DFT results

PET-OMAD-S (machine-learned potential) gives TlIrHfMg (space group No. 216) a volume of 17.9 Å³ per atom.
DFT (r2SCAN) gives B7N6P (space group No. 160) a volume of 6.6 Å³ per atom.
B1WC predicts that InAgCs2Cl6 double perovskite has a volume of 28.0 Å³ per atom. Experiment gives InAgCs2Cl6 (Fm-3m) a volume of 28.68 Å³/atom (213 K, diffraction).
PET-OMat-S (machine-learned potential) gives In4GaP2Sb3 (space group R3m) (+2.4% biaxial strain in the (0001) plane) a volume of 32.2 Å³ per atom.
DFT (r2SCAN) predicts that PdCa4Ge3 (space group No. 25) has a volume of 24.8 Å³ per atom.
AM05 gives B4P2AsSb (space group No. 38) (at p = 5 GPa) a volume of 13.0 Å³ per atom.
DFT-PBEsol predicts that ZnHgCd2S4 (space group No. 156) has a volume of 23.4 Å³ per atom.
DFT (r2SCAN) predicts that Ti8Sn2Te (space group C2/m) has a volume of 18.3 Å³ per atom.
DFT (r2SCAN) gives Sc6Ir5Ag (space group Immm) a volume of 17.0 Å³ per atom.
DFT (r2SCAN) gives Al4CuIrBa2 (space group No. 38) a volume of 23.9 Å³ per atom.
PET-OMAD-S (machine-learned potential) predicts that Zr4CN (space group No. 65) ((010) in-plane biaxial strain of -2%) has a volume of 15.6 Å³ per atom.
DFT (r2SCAN) predicts that Si2Se3 (space group No. 162) has a volume of 28.0 Å³ per atom.
HSEsol predicts that Sn3O4 (space group P42/mbc) has a volume of 16.2 Å³ per atom.
DFT (LDA) gives TaHfSe4 (space group No. 164) a volume of 21.7 Å³ per atom.
DFT (r2SCAN) predicts that Cu2NpRuO8 (space group Cmmm) has a volume of 11.0 Å³ per atom.
r2SCAN+rVV10 gives CaZn2B2O6 (space group No. 147) a volume of 11.7 Å³ per atom.
DFT-PBEsol predicts that Pd6IrCr (space group No. 123) (remark: doubtful) has a volume of 14.3 Å³ per atom.
PET-MAD-S 1.6 (machine-learned potential) gives Sn2TiBa3O9 (space group No. 164) a volume of 13.7 Å³ per atom.
DFT-PBEsol predicts that Ba2Sr3CaO6 (space group C2) has a volume of 17.6 Å³ per atom.
r2SCAN+rVV10 predicts that BiGaCoLa2 (space group No. 123) has a volume of 25.7 Å³ per atom.
r2SCAN+rVV10 predicts that Rb2Na3InBr6 (space group C2/m) has a volume of 31.5 Å³ per atom.
PET-OMAD-S (machine-learned potential) gives SnZnAs2 (space group No. 38) a volume of 25.1 Å³ per atom. In experiments on SnZnAs2 (I-42d), the volume is 25.04 Å³/atom (diffraction).
r2SCAN+U+rVV10 gives FeTlCl4 (space group No. 11) a volume of 30.3 Å³ per atom.
DFT (r2SCAN) predicts that AlAuCd2S4 (space group No. 121) has a volume of 23.0 Å³ per atom.